Calculated properties

ThPtSi (P6_3/mmc) by DFT (r2SCAN) => computed band-gap energy 0.00 eV
Co2AsO6 (Pnn2) by r²SCAN+U => mass density 5.85 g/cm3
PbGeCO (P3m1) by optB88-vdW => computed band-gap energy 0.00 eV
TiHfC2 (P4/mmm) by DFT (LDA) => density of electronic states g(E) within roughly 0.2 eV on either side of the Fermi level 0.153 states/eV per atom, mean Fermi speed 5.249 10⁵ m/s, direction-averaged Drude plasma frequency 3.487 eV, free-carrier plasma energy in the ab plane 3.466 eV, Drude ħω_p (c-axis component) 3.528 eV, product of resistivity and electron mean free path, averaged over directions 25.00 10⁻¹⁶ Ω m²
Mn3PdB4 (Pmmn) by DFT (r2SCAN) => formation energy -0.32 eV per atom
rhombohedral aluminium carbide, biaxially strained by -0.8% in the (0001) plane by rSCAN => computed lowest direct bandgap 2.373 eV
In2AlPAs2 (I-4m2) by DFT-PBEsol (remark: doubtful) => static dielectric constant 15.3
Al3Ag (P4/mmm) by PET-OMAD-S (machine-learned potential) => formation energy -0.04 eV per atom
Fe3CoN (Pm-3m) by DFT (r2SCAN) => formation energy -0.02 eV per atom
SrPd2As2 (Fmmm) by DFT-PBEsol => Debye temperature ΘD from the average sound velocity 274.3 K; vs experiment: SrPd2As2 (ThCr2Si2-type, collapsed tetragonal, I4/mmm): Debye temperature 298 K (single crystal, calorimetric, low-temperature heat capacity)
K2AgAsBr6 (Fm-3m) by hybrid DFT (HSE06) => computed direct band gap 2.63 eV
K2Pt2In (C2/m) by DFT (r2SCAN) => formation energy -0.27 eV per atom
Si2CO6 (C222) by DFT (r2SCAN) => me* 0.54 m0
GaAl2N3 (P-3m1) by DFT-PBEsol => unit-cell parameter a 2.903 Å, c lattice constant 7.116 Å, mass density 5.296 g/cm3, mean NN distance 2.042 Å
La2Ni5H8 (P31m) by DFT (r2SCAN) => mean atomic volume 10.2 Å³/atom
vacancy-ordered double perovskite cesium hexachlorotungstate(IV) (Fm-3m) by DFT-PBEsol => lowest zone-centre optic mode frequency (negative when imaginary) 50.36 cm-1
AlBAs2 (R3m) by DFT-PBE => mean atomic volume 18.7 Å³/atom
TaNbC (P3m1) by PET-OMAD-S (machine-learned potential) => lowest zone-centre optic mode frequency (negative when imaginary) 138.8 cm-1
CrNiP (Pnma) by DFT (r2SCAN) => formation energy -0.61 eV per atom
cubic boron monophosphide, 20 GPa by DFT (r2SCAN) => computed band-gap energy 1.29 eV; vs experiment: BP (adamantine, F-43m) at ambient pressure: band gap 2.0 eV (300 K)
ScRuRhSb (P4/nmm) by DFT (r2SCAN) => mass density 9.48 g/cm3, cohesive energy of the solid 5.31 eV per atom, N(EF) 0.40 per eV per atom
NbFe4P2 (P42/mnm) by DFT (r2SCAN) => site magnetic moment (max.) 2.26 Bohr magnetons, magnetic polarization J 1.21 T, magnitude of the spin polarization at the Fermi level 39 %, energy by which FM order is favored over the best competing order 65 meV per magnetic atom
HfSiC2 (R3m) by DFT-PBEsol (remark: doubtful) => static dielectric constant 17.0
Pb3BrF5 (R3m) by DFT (r2SCAN) => computed direct band gap 4.21 eV
Ca2AlVO6 (R-3) by DFT (r2SCAN) => formation energy -3.12 eV per atom
KCo2As2 (I4/mmm) by anisotropic Eliashberg theory in PBEsol => anisotropic Eliashberg Tc 0.0 K
ReAlGe (I4mm) by DFT (r2SCAN) => computed direct band gap 0.79 eV
GeI2 (Pmmn), (001) surface by r²SCAN+D4 => surface energy γ 0.09 J m⁻²
WMoO6 (Pmc2_1), sheet, 1L by DFT-PBE (remark: doubtful: it includes the strain energy of another functional's geometry) => cleaving energy -0.06 J m⁻²
CaLa3Sn2 (P-3m1) by PET-MAD-S 1.6 (machine-learned potential) (remark: doubtful: the cell and its end members may not have kept one structure) => ΔE_mix vs. P63/mmc La2Sn and P63/mmc Ca2Sn 24.75 meV atom⁻¹
Na2H2S3O10F2 (P2_12_12) by r²SCAN+rVV10 => mass density 2.24 g/cm3, cohesive energy of the solid 4.10 eV per atom
HfTi3Al2C2 (P3m1) by DFT (r2SCAN) => lowest zone-centre optic mode frequency (negative when imaginary) 81.89 cm-1